First-principles data

Q: What does SevenNet-0 (machine-learned potential) give for Pt2Cu3 (space group P-3m1)?
A: The lowest zone-centre optic mode frequency (negative when imaginary) is 74.72 cm⁻¹.

Q: What does a hybrid's calculation of manganese's light (HSE06 ΔSCF on r2SCAN+U's structure, scaled to measurement) give for CdSO4 (anhydrous cadmium sulfate) (space group Cmcm)?
A: The photon energy of Mn(II) emission is 2.44 eV.

Task: estimate the r2SCAN+rVV10 result for BaS·8H2O (space group Amm2).
Answer: theoretical density 2.49 g/cm3, energy relative to competing phases 31 meV atom⁻¹ and E_coh 3.67 eV/atom

Q: What does AMSET without the carriers' screening of phonons (r2SCAN's bands fitted to HSE06's, with spin-orbit coupling) give for Ge2TeSe (space group P6_3mc) (temperature: 600, bands: hse06, carriers: holes, doping: 19)?
A: The hole mobility μh at 600 K along the second-highest-mobility axis (AMSET) is 84 cm² V⁻¹ s⁻¹, the relative contribution of polar optical phonons to hole scattering in the pure crystal at 600 K is 89 %, the intrinsic hole–polar-phonon scattering rate at 600 K is 42.0 per ps, the AMSET electrical conductivity at 600 K for a hole concentration of 10¹⁹ cm⁻³ is 105 S/cm and the S (AMSET, p = 10¹⁹ cm⁻³, T = 600 K) is 306 μV/K.

Task: estimate the HSE06+D3 result for Ga2SiF6 (space group Fm-3m).
Answer: theoretical VBM–CBM gap 5.46 eV

Task: estimate the r²SCAN result for LiBePO4 (space group I-4).
Answer: theoretical density 2.67 g/cm3, energy relative to competing phases 23 meV atom⁻¹ and E_coh 5.55 eV/atom

Q: What does r²SCAN give for RbScO2 (space group P63/mmc)?
A: The theoretical density is 4.61 g/cm3 and the E_coh is 5.55 eV/atom.

Q: What does r2SCAN+rVV10 give for SrSnGeSe4 (space group P21)?
A: The magnetic moment per atom is 0.00 Bohr magnetons per atom.

Task: estimate the r²SCAN result for Chevrel-phase KMo6S8.
Answer: average volume per atom 19.7 Å3/atom

Task: estimate the r²SCAN result for PbHfO3 (space group R3c).
Answer: theoretical density 10.11 g/cm3, energy relative to competing phases 18 meV atom⁻¹ and E_coh 6.30 eV/atom

Q: What does r²SCAN give for LiLaGeS4 (space group P21/m)?
A: The ΔEf is -1.40 eV/atom.

Task: estimate the r²SCAN result for ScCrTcRu (space group F-43m) (no spin).
Answer: theoretical density 8.59 g/cm3, E_coh 5.07 eV/atom and density of states at the Fermi level 0.458 per eV per atom

Task: estimate the r²SCAN result for K2PdH4 (space group I4/mmm).
Answer: magnetic moment per atom 0.00 Bohr magnetons per atom

Task: estimate the r²SCAN result for LaAu2Si2 (space group I4/mmm).
Answer: average volume per atom 20.2 Å3/atom
In the lab, it shows a volume of 19.15 Å³/atom (diffraction).

Task: estimate the r²SCAN result for Heusler PrAg2In.
Answer: ΔEf -0.41 eV/atom

Q: What does PBE give for Ti2AlN (space group P63/mmc) (-1.2% biaxial strain in the (0001) plane)?
A: The electronic density of states near the Fermi level (within about 0.2 eV) is 0.452 states/eV per atom.

Task: estimate the PBE result for HoOCl (holmium oxide chloride) (space group P4/nmm).
Answer: theoretical density 7.05 g/cm3 and energy relative to competing phases 53 meV atom⁻¹

Q: What does rev-vdW-DF2 give for As substituting for Se in PbSe (space group Cmcm) (1 in 12) (remark: doubtful)?
A: The total spin magnetic moment of the cell is 0.233 μ_B and the maximum local spin moment is 0.043 μ_B.

Q: What does PET-OMat-S (machine-learned potential) give for B3NP2 (space group Imm2) (remark: without LO-TO splitting)?
A: The highest optical phonon frequency at Γ is 963 cm⁻¹.

Q: What does an optimally tuned hybrid with spin-orbit coupling give for YInSb2O8 (space group P2/c)?
A: The theoretical VBM–CBM gap is 4.51 eV.

Task: estimate the LDA result for the (110) surface of chalcopyrite AgInSe2 (space group I-42d) (6.6 Å film).
Answer: theoretical VBM–CBM gap 1.22 eV
Experiment gives bulk AgInSe2 (I-42d) a band gap of 1.2 eV.

Task: estimate the MACE-MPA-0 (machine-learned potential) result for Y2ScAlN4 (space group R3m).
Answer: lowest zone-centre optic mode frequency (negative when imaginary) 111.2 cm⁻¹

Task: estimate the r2SCAN+rVV10 result for PbBe(OH)4 (space group P2_1).
Answer: theoretical smallest direct band-gap energy Eg,dir 4.42 eV

Q: What does PBEsol, Reuss's bound at 300 K give for CaMgU2O8 (space group C2/m)?
A: The Reuss lower bound on the bulk modulus at T = 300 K from GGA-PBEsol is 102 GPa.